Calculated properties

* MnGa2MoO6 (C2/c): HSE sizes of the largest moments within atomic spheres (Mn) 4.24 μB, sizes of the largest moments within atomic spheres (Mo) 1.08 μB
* hexagonal ZrV2B6 (P6/mmm, hexagonal): r²SCAN plasma frequency 3.88 eV, rms Fermi velocity 3.55 ×10⁵ m/s, resistivity times mean free path 12.7 ×10⁻¹⁶ Ω m², lowest plasma frequency 3.52 eV, highest plasma frequency 4.51 eV, resistivity times mean free path along best axis 9.11 ×10⁻¹⁶ Ω m²
* orthorhombic ZnCrSnS4 (Imma, orthorhombic): r²SCAN sizes of spin moments (with spin-orbit coupling, Cr) 2.82 μB, net spin moment (with spin-orbit coupling) 2.79 μB per formula unit
* tetragonal Ca2CuSnN (P4/mmm, tetragonal): AM05 density of states within about 0.2 eV of the Fermi level 0.769 states/eV per atom
* amorphous B36N27H21Si16 at 2.786 g/cm³: r2SCAN with HSE06's shift (remark: a learned potential made the glass; this method failed a lab check: refractive index) refractive index at 633 nm 2.804
* cubic Cs2PtH6 (Fm-3m, cubic): r2SCAN + spin-orbit coupling valence spin splitting 0.00 meV, valence spin splitting coefficient α 0.00 eV Å, conduction spin splitting 0.00 meV, conduction spin splitting coefficient α 0.00 eV Å
* hexagonal Ca2RhZn3 (P6_3/mmc, hexagonal): r²SCAN formation energy -0.4 eV per atom
* tetragonal BaCuSn3 (I4mm, tetragonal): r²SCAN volume 27 Å³ per atom
* tetragonal LaCaSi4 (I-4m2, tetragonal): HSE calculated band gap 0.0 eV
* tetragonal Ti3In2Al (P4/mmm, tetragonal): r²SCAN mean Bader charge (Ti) 0.82 e, mean Bader charge (In) -0.84 e, mean Bader charge (Al) -0.78 e
* orthorhombic BaV6O11 (Cmcm, orthorhombic): r2SCAN+U rms displacement at 298 K (Ba, a) 0.070 Å, rms displacement at 298 K (Ba, b) 0.073 Å, rms displacement at 298 K (Ba, c) 0.073 Å, rms displacement at 298 K (V, a) 0.061 Å, rms displacement at 298 K (V, b) 0.070 Å, rms displacement at 298 K (V, c) 0.068 Å
* orthorhombic Ca2PtGeSi2 (Fmmm, orthorhombic): r²SCAN states at Fermi level with spin-orbit coupling 0.33 per eV per atom
* triclinic C12H10Eu2O16 (P-1, triclinic), (010) slab, top layer O, then O and EuH, from the bulk band edges: r2SCAN+rVV10 surface ionization energy 6.9 eV
* tetragonal Y2Ni3RhGa4 (P-4m2, tetragonal), (112) slab, top layer NiGa, then Y2NiRhGa2: r²SCAN tensile surface stress averaged over directions 1.4 N/m
* 4H-SiC, point defect Ti(i): r2SCAN with HSE06 band edges unpaired electrons (charge +4) 0.00, unpaired electrons (charge +3) 1, unpaired electrons (charge +2) 2, unpaired electrons (charge +1) 3, unpaired electrons (charge 0) 2
* cubic Sr2ScSnO6 (Fm-3m, cubic): r²SCAN colour CIELAB (L*) 26, colour CIELAB (a*) -3, colour CIELAB (b*) -10, colour CIELAB (C*) 11
* triclinic CdGe2O5 (P-1, triclinic), pH: 7: a Pourbaix diagram (r2SCAN, with tabulated energies of ions and oxides) driving force to decompose in water at pH 7 and 1.23 V 0.04 eV per atom, share of its atoms other than O and H that dissolve or leave as gas at pH 7 and 1.23 V 100 %, volume of the solids with oxygen that it turns into at pH 7 and 1.23 V, over its own 0.0
* triclinic C20H24N6NiO4 (P-1, triclinic): r2SCAN+rVV10 energy above hull 278 meV/atom, cohesive energy 4.75 eV/atom, density 1.60 g/cm³
* tetragonal ordered Zr0.5Ti1.5Cu (P4mm, tetragonal): r²SCAN reflectance (450 nm) 59 %, reflectance (550 nm) 64 %, reflectance (633 nm) 61 %, reflectance (650 nm) 60 %
* Mg3HgTe4 (P-43m), electrons: HSE06 + spin-orbit coupling highest power factor over relaxation time (with a coefficient of at least 100 microvolt per K, 300 K) 2.9 ×10¹⁰ W/(m K² s)
* orthorhombic ordered W0.5Mo0.5C (Pmm2, orthorhombic): r²SCAN mean Bader basin volume (W) 11.4 Å³, mean Bader basin volume (Mo) 11.2 Å³, mean Bader basin volume (C) 9.5 Å³
* orthorhombic In2SnO5 (Cmcm, orthorhombic), point defect Fe(Sn): r2SCAN with HSE06 band edges (remark: further charges may be stable) transition level above valence band (+1/0) 1.16 eV, transition level below conduction band (+1/0) 1.76 eV, transition level above valence band (0/-1) 2.16 eV
* tetragonal Co4Al (I4/m, tetragonal): r²SCAN elastic constant (C16) -67.5 GPa
* tetragonal Cu7Ag (I4/mmm, tetragonal): r²SCAN mean Bader charge (Cu) 0.03 e, mean Bader charge (Ag) -0.19 e